What is the electron affinity of Zr? It is 0.43 eV.

The electron affinity of the H atom is 0.75 eV.

As has an electron affinity of 0.80 eV.

Cl has an electron affinity of 3.61 eV.

The electron affinity of Fe is 0.15 eV.

In has an electron affinity of 0.38 eV.